DFT results

Compound & Symmetry & Functional & Remark & Result & measured \\
\hline
rhombohedral Ti$_2$HfB$_6$ & #166 & PBEsol & - & G$_H$ 260.2 GPa; Hill-averaged Young's modulus 586.9 GPa; maximum zone-centre vibrational frequency of the computational cell 897.0 cm-1; mixing enthalpy with respect to P6/mmm TiB$_2$ and P6/mmm HfB$_2$ 26.11 meV per atom; VRH Poisson's ratio 0.128; polycrystalline longitudinal sound velocity 9.306 km/s & - \\
indium monoantimonide (InSb) & - & PBE & doubtful & G$_H$ 18.18 GPa; Hill-averaged Young's modulus 46.80 GPa; C11 53.05 GPa; C12 28.41 GPa; C44 23.60 GPa; VRH Poisson's ratio 0.287 & shear modulus = 24.2 GPa (zincblende, isotropic polycrystal average), Young's modulus = 61.9 GPa (zincblende, isotropic polycrystal average), C11 = 67.2 GPa (single crystal, 298 K, adiabatic), C12 = 36.7 GPa (ZnS type, single crystal, adiabatic), C44 = 31.32 GPa (sphalerite, single crystal, extrapolated to 0 K), Poisson's ratio = 0.298 (isotropic average of measured elastic constants) \\